When Rh4Ce4Si3 (space group C2/c) is calculated with DFT-r2SCAN, the magnetic moment per atom is 0.3 Bohr magnetons per atom.
When B4P3As (space group I-42m) (-2% uniaxial strain along [001]) is calculated with DFT-PBEsol (remark: doubtful), the relative permittivity εr (electronic contribution, averaged over directions) is 9.576 and the mean long-wavelength refractive index is 3.095.
When VBiEuO5 (space group P-1) is calculated with DFT-r2SCAN, the ρλ product along the least favorable axis is 485 ×10⁻¹⁶ Ω m² and the degree of transport spin polarisation is 100 %.
We ran DFT-r2SCAN on Mg3Ba2H10 (space group C2/m) and found that its band-gap shift per unit pressure is 31.6 meV/GPa, its calculated band gap volume deformation potential is -1.29 eV, its calculated logarithmic volume derivative of the minimum direct bandgap is -0.55 eV and its bulk modulus −V(∂P/∂V) is 40.8 GPa.
We ran r2SCAN+rVV10 on amorphous Si65H19N16 at 2.004 g/cm³ (remark: a learned potential made the glass) and found that its Cahill-Pohl minimum thermal conductivity at 300 K is 1.1 W/m-K, its high-temperature limit of the Cahill-Pohl minimum thermal conductivity is 1.3 W/m-K, its longitudinal acoustic (LA) sound velocity vLA is 6.82 km s⁻¹ and its transverse acoustic velocity is 4.15 km s⁻¹.
We ran DFT-r2SCAN on TaBaSbO6 (space group P-31c) and found that its root-mean-square displacement of Ba along one axis at 298 K is 0.104 Å, its root-mean-square displacement of Ta along one axis at 298 K is 0.083 Å, its root-mean-square displacement of Sb along one axis at 298 K is 0.076 Å and its root-mean-square displacement of O along one axis at 298 K is 0.100 Å.
When LaBi3Mn4O12 (space group Pm) is calculated with r2SCAN+U, the principal EFG component Vzz at the La site is 11.0 ×10²¹ V/m², the electric field gradient asymmetry η at the lanthanum nucleus is 0.48, the magnitude of the La quadrupole coupling constant is 55.0 MHz and the max. NQR freq. (La) is 11.5 MHz.
When PaLaGe2O8 (space group I-4m2) is calculated with DFT-r2SCAN, the volume is 14 Å3/atom.
We ran HSE06 with spin–orbit coupling on electrons in AsOF (space group Cc) and found that its thermoelectric power at 900 K and a carrier density of 1e+18 cm⁻³ is -757 μV/K, its thermoelectric power at 900 K and a carrier density of 1e+19 cm⁻³ is -559 μV/K, its thermoelectric power at 900 K and a carrier density of 1e+20 cm⁻³ is -363 μV/K and its thermoelectric power at 900 K and a carrier density of 1e+21 cm⁻³ is -177 μV/K.
When Au2CaF12 (space group C2) is calculated with r2SCAN+rVV10, the volume is 14 Å3/atom. When Au2CaF12 (P-4m2) is measured, the volume is 14.15 Å³/atom (diffraction).
When SnGa2ZnP4 (space group I-4) (temperature: 300) is calculated with Boltzmann equation in r2SCAN, the isotropic average of the lattice thermal conductivity at 300 K at the r2SCAN level is 47.8 W/m-K, the minimum over directions of the lattice thermal conductivity κl at 300 K from r2SCAN Boltzmann transport is 46.89 W/m-K, the max/min LTC anisotropy at 300 K (DFT-r2SCAN + BTE) is 1.03, the average relative linewidth ⟨Γ/ω⟩ at 300 K from the r2SCAN phonon Boltzmann equation is 0.46 % and the Wigner coherence term as a fraction of the total lattice thermal conductivity at 300 K (r2SCAN, Boltzmann transport) is 0.16 %.
When Y3Mg3CuAg2 (space group P-62m) is calculated with DFT-r2SCAN, the optical reflectivity R at 450 nm is 57 %, the optical reflectivity R at 550 nm is 67 %, the optical reflectivity R at 633 nm is 68 % and the optical reflectivity R at 650 nm is 68 %.
We ran DFT-r2SCAN on TiScN2 (10-11) (space group R-3m) (outermost layer Sc, subsurface N) and found that its E_vac − EF is 3.1 eV.
When Co3YB2 (space group P6/mmm) is calculated with DFT-r2SCAN, the average Bader charge of Y is 1.62 e, the average Bader charge of Co is -0.21 e and the average Bader charge of B is -0.50 e.
We ran r2SCAN+U shifted to the HSE06 gap on KVCl2F2 (space group Cmmm) and found that its direct-transition absorption onset at α = 1 × 10⁴ cm⁻¹ is 3.20 eV, its calculated onset–gap separation (E_onset − E_gap) is 0.04 eV, its direct-transition absorption onset at α = 10 × 10⁴ cm⁻¹ is 3.32 eV, its 589 nm absorption coefficient due to k-conserving transitions is 0.00 per μm and its theoretical maximum power conversion efficiency of a 0.5 μm thick solar cell from direct absorption is 2.1 %.
When FeF5 (space group I4/m) is calculated with r2SCAN+U (remark: the magnetic order is undecided), the largest atomic magnetic moment is 2.75 μ_B, the magnetization is 0.55 T, the absolute value of the spin polarization at EF is 90 % and the energy of the lowest non-ferromagnetic order relative to the ferromagnetic state is 4 meV per magnetic atom.